1. trigonal Nb3TiB2Sn2 (P3m1): r²SCAN calculated band gap 0.00 eV
2. trigonal Rb3AcBi2O6 (P-3m1): HSE calculated band gap 4.01 eV
3. TiVO4, (010) film, about 8 Å thick ({100} on the underlying tetragonal axes): HSE03 calculated band gap 1.11 eV
4. CrPt (P4/mmm): SOGGA calculated band gap 0.00 eV
5. orthorhombic HfZrCoNi (Amm2), -2% biaxial strain in the (001) plane: AM05 calculated band gap 0.00 eV
6. AgZnF3 (Pm-3m): HSE calculated band gap 3.81 eV
7. Mn2RuAuSb2 (P-4m2): rMS-RPBEl calculated band gap 0.00 eV
8. monoclinic Cd2P2O7 (C2/m): r2SCANh calculated band gap 4.70 eV
9. tetragonal Cu4Si (I4/m), +0.75% uniaxial strain along [001]: HSE calculated band gap 0.00 eV
10. monoclinic Pb2S3 (C2/m): HSE calculated band gap 0.14 eV
11. powellite (CaMoO4), +1% uniaxial strain along [001]: HSE calculated band gap 4.89 eV [observed: unstrained CaMoO4 (I41/a): band gap = 3.87 eV (powder, optical band gap)]
12. monoclinic HfTiS4 (C2/c): SOGGA calculated band gap 0.33 eV
13. triclinic C6H5IN2 (P-1): LAK calculated band gap 1.46 eV
14. tetragonal Ca4MnO5 (I4/m): r2SCAN+U calculated band gap 3.46 eV
15. Ga7AlO12 (P-1), start: HSE06: GW (G0W0@HSE06) calculated band gap 5.68 eV
16. monoclinic NaIn2WF8 (C2/m): HSE calculated band gap 0.89 eV